Within r²SCAN+SOC, hole carriers in AgAlSiTe4 (I-4) is found to have a maximum power factor divided by relaxation time at 300 K with a Seebeck coefficient magnitude of at least 100 μV/K of 8.9 ×10¹⁰ W/(m K² s). Within r²SCAN, Ca3Ni4Sn2 (C2/m) (remark: metallic, and in good metals electrons carry most of the heat) is found to have a ratio of bulk to shear moduli (K/G) of 2.35, a longitudinal elastic wave velocity (vl) of 4.54 km s⁻¹, a transverse acoustic velocity of 2.37 km s⁻¹, an average sound velocity of 2.65 km s⁻¹, a Debye temperature θD of 289 K and a minimum lattice thermal conductivity κ_min of 0.69 W/(m K). The (100) surface of Ca2Pd2Au3 (C2/m) (13.4 Å film) was studied in PET-OMat-S (machine-learned potential), where its surface energy equals 0.76 J m⁻². Within r²SCAN, Y4Rh3Ga (Pmm2) is found to have a ρλ figure of merit along the worst transport axis of 43.0 ×10⁻¹⁶ Ω m². Within r²SCAN shifted to the HSE06 gap, PuTaO6 (C2/m) is found to have a 589 nm index of refraction with vibration direction approximately normal to (100) of 2.94, an index of refraction at 589 nm for light polarized 3° from the c-axis of 2.99 and a refractive index nb at 589 nm of 3.03. Ti2NbO5 (Pmn2_1) (spin polarisation off) was studied in r²SCAN+U, where its calculated E_gap equals 0.00 eV. Within r²SCAN+rVV10, CrMnSi2(10-1) (P2_1) is found to have a surface energy of 2.30 J m⁻². Within r²SCAN, RbScS2 (R-3m) is found to have a splitting of the top two valence bands of 0.00 eV. Within r²SCAN+rVV10, amorphous Ge27Te36Se27S10 (remark: a learned potential made the glass) is found to have a cv (harmonic, 500 K) of 0.271 kJ/(kg K) and a cv (harmonic, 600 K) of 0.273 kJ/(kg K). Within WC, La3RhZn2 (P4/mmm) is found to have a N(E) within ~0.4 eV of EF of 0.907 states/eV per atom. Within GGA-PBEsol, WGe2 (tungsten digermanide) (I4/mmm) ((110) in-plane biaxial strain of -1.2%) is found to have a mean atomic volume of 14.6 Å³ per atom. Sr2PbS3 (Immm) was studied in r²SCAN+rVV10, where its E_f equals -1.88 eV atom⁻¹. TiCu2Au3 (P4/mmm) was studied in r²SCAN, where its volume-specific absorption cross-section σ_abs/V of a small sphere in H₂O (400–700 nm) equals 18 μm²/μm³ and its volume-specific absorption cross-section σ_abs/V of a small sphere in H₂O (700–1350 nm) equals 4.1 μm²/μm³. Zr6RuO (P-1) was studied in r²SCAN, where its Zr 4d electron count per atom (filled states) equals 3.0, its normalized first moment of the occupied Zr 4d projected density of states about EF equals -1.80 eV, its Ru 4d electron count per atom (filled states) equals 7.3, its normalized first moment of the occupied Ru 4d projected density of states about EF equals -2.67 eV, its O 2p electron count per atom (filled states) equals 4.8 and its normalized first moment of the occupied O 2p projected density of states about EF equals -7.00 eV. Within r²SCAN, FeHfTe2 (P3m1) is found to have a mean atomic volume of 27.9 Å³ per atom. Within r²SCAN, Y5ScP6 (C2/m) is found to have a density of electronic states at εF of 0.079 per eV per atom. A copper-on-cobalt substitution (Cu_Co) (site 3 of 5) in Co5Pt2Ni (R3m) (doped with 5% copper) was studied in r²SCAN, where its N(E) within ~0.4 eV of EF equals 0.932 states/eV per atom, its spin polarization near the Fermi level equals -64.77 %, its net spin magnetisation per cell equals 41.18 μ_B and its maximum site-projected spin moment equals 2.072 μ_B. ScPdAg (Cmcm) was studied in r²SCAN, where its main component Vzz of the EFG tensor at Sc equals -1.43 ×10²¹ V/m², its EFG asymmetry (Sc) equals 0.51, its magnitude of CQ(Sc) equals 7.58 MHz, its highest nuclear quadrupole resonance frequency of scandium equals 1.58 MHz, its main component Vzz of the EFG tensor at Pd equals -7.45 ×10²¹ V/m² and its EFG asymmetry (Pd) equals 0.55. Within r²SCAN, Sc10Si3Sb3 (P-62m) is found to have an ε1 at 633 nm of 4.8 and an imaginary part of the dielectric function at 633 nm of 17. Within r²SCAN+rVV10, amorphous indium silicon oxide (Si/(In+Si) = 0.1) (remark: a learned potential made the glass; this method failed its lab check; its conductivities tend to be low) is found to have a harmonic (Allen-Feldman) thermal conductivity at 600 K of 0.830 W/(m K). Sc6NiCu (I4/mmm) was studied in r²SCAN, where its ρλ figure of merit along the worst transport axis equals 88.3 ×10⁻¹⁶ Ω m². CBrN (I4mm) (at 4 GPa) was studied in HSE06+D3 (remark: without LO-TO splitting), where its ω_max(Γ) equals 2341 1/cm. In experiments on CBrN (Pmmn) at ambient pressure, the highest zone-centre phonon is 2190 cm⁻¹ (polycrystal, 78 K, Raman). monolayer WS2 on Rh(110) was studied in r²SCAN+rVV10, where its unrelaxed W_sep equals 1.806 J m⁻², its interlayer distance equals 2.152 angstrom and its contact work function equals 4.475 eV. Within GGA-PBEsol, Ti2Co3NiAl6 (I4mm) is found to have a calculated E_gap of 0.00 eV.